Computed values

r²SCAN run on Ba2YTaO6 (barium yttrium tantalate) in I4/m finished: computed lowest direct bandgap including spin-orbit interaction = 4.02 eV; vs measured: Ba2YTaO6 (Fm-3m): band gap 4.6 eV (powder, diffuse reflectance)
r²SCAN run on NaBiP2S6 in P1 finished: computed lowest direct bandgap including spin-orbit interaction = 1.74 eV
r²SCAN+rVV10 run on NaCa3Sb2H in Immm finished: computed lowest direct bandgap including spin-orbit interaction = 1.47 eV
r²SCAN+rVV10 run on K2PbZn2Se4 in C2/m finished: computed lowest direct bandgap including spin-orbit interaction = 1.60 eV
r²SCAN run on PbZrO3 (PZO) in R-3c finished: computed lowest direct bandgap including spin-orbit interaction = 2.83 eV
r²SCAN+rVV10 run on Na2AgBiBr6 in R3 finished: computed lowest direct bandgap including spin-orbit interaction = 2.21 eV
r²SCAN+rVV10 run on MgHg3Te4 in I-42m finished: computed lowest direct bandgap including spin-orbit interaction = 0.17 eV
r²SCAN+rVV10 run on BaSrTeSe in R3m finished: computed lowest direct bandgap including spin-orbit interaction = 2.34 eV